crystal  symmetry  system  measured  method  remark  result
scotlandite (PbSO₃)  -  -  -  r2SCAN meta-GGA  -  energy spacing of the two uppermost valence bands 0.29 eV
HfCu₂  #139  -  -  r2SCAN meta-GGA  -  volume 15 Å^3/atom
L12 CrNi₃  #221  -2% [001] uniaxial strain  -  SevenNet-l3i5 (machine-learned potential)  -  frequency of the lowest Γ-point optical mode (negative values denote imaginary frequencies) 156.7 1/cm
1T-NbS₂  #164  vanadium-on-Nb substitution, substituted fraction x = 1/9  -  rVV10  -  electronic density of states near the Fermi level (within about 0.4 eV) 0.518 states/eV per atom; spin polarisation near the Fermi level 1.84 %; maximum site-projected spin moment 1.340 μ_B
MnPd4  I4/m  -  -  r2SCAN meta-GGA  -  volume 15 Å^3/atom
BaSrGeO₄  #19  -  -  r2SCAN meta-GGA  -  electron polaron coupling constant α 2.68; e⁻ polaron binding energy 125 meV; polaron effective mass m*_p (electron) 0.70 mₑ; hole Fröhlich coupling constant 9.97; mean LO phonon frequency ω_LO 45 meV
KScO₂  #194  -  -  DFT-LDA  -  volume 13 Å^3/atom
PNbO4  I41/a  -  -  r2SCAN+rVV10  -  electronic density of states near the Fermi level (within about 0.4 eV) 0.381 states/eV per atom
α-VIr  -  -  volume 13.67 Å³/atom (diffraction)  rev-vdW-DF2  -  volume 14 Å^3/atom
Sc₄As₂S₃  #166  -  -  r2SCAN+rVV10  -  volume 21 Å^3/atom
CeSi5  Immm  -  -  r2SCAN meta-GGA  -  dip position in the reflection spectrum 450 nm; reflectivity at the dip wavelength 57 %
Se₅S  #5  -  -  HSEsol  -  magnetic moment per atom 0.0 Bohr magnetons per atom
Cmcm InPO4(011) on Fm-3m SrO(100)  -  -  -  r2SCAN+rVV10 with HSE06 band edges  -  E_v(InPO₄) - E_v(SrO) -2.31 eV; E_c(InPO₄) - E_c(SrO) -2.56 eV
P4̄3m copper tantalum sulfide (110)/Pnna bismuth tantalate (010)  -  -  -  r2SCAN+rVV10 with HSE06 band edges  -  E_v(Cu₃TaS₄) - E_v(BiTaO₄) 1.82 eV
ordered Ba₀.₅Sr₁.₅Ge  #26  -  -  r2SCAN meta-GGA  -  barium phonon band centre 69 1/cm; strontium phonon band centre 96 1/cm; germanium phonon band centre 109 1/cm
amorphous Al/Ca-doped SiO₂ (12 cation % Al and 8 cation % Ca)  -  -  -  r2SCAN+rVV10  a learned potential made the glass; this method failed its lab check; its conductivities tend to be low  AF thermal conductivity at 600 K 1.13 W/m-K
amorphous Al56B22Y22 oxide  -  -  -  r2SCAN+rVV10  a learned potential made the glass  density d 3.55 g/cc
Sn₅Se₆  #12  -  -  r2SCAN meta-GGA  -  unit-cell edge length a 7.187 Å; b 12.44 Å; lattice constant c 7.205 Å; ρ_calc 5.820 g/cc; average nearest-neighbor distance 2.852 Å; conventional-cell β 109.0 degrees
TeO₃  #12  -  -  r2SCAN+rVV10  -  electron mass parallel to the b-axis 0.41 mₑ; electron effective mass along [100] 0.41 mₑ; electron effective mass perpendicular to the ab plane 0.65 mₑ
V₂Fe₂PtNi₃  #107  -  -  DFT-LDA  -  magnetic moment per atom 0.7 Bohr magnetons per atom
Fe₄Rh₂Pd₂Pt  #12  -  -  r2SCAN meta-GGA  -  (ρλ)_max (worst transport axis) 17.5 ×10⁻¹⁶ Ω m²; charge-current spin polarization P_j 65 %
V₆NiAs  #200  -  -  r2SCAN meta-GGA  -  Drude plasma energy ħΩ_p 3.10 eV; rms electron group velocity at E_F 2.42 ×10⁵ m/s; ρλ 13.1 ×10⁻¹⁶ Ω m²; charge-current spin polarization P_j -20 %
MgNi₂Al₃  #123  -  -  r2SCAN meta-GGA  -  C_abs/V of a small sphere in water (400–700 nm) 16 μm²/μm³; C_abs/V of a small sphere in water (700–1350 nm) 4.7 μm²/μm³
NbCoRhPt  #47  -  -  r2SCAN meta-GGA  -  compression modulus 245 GPa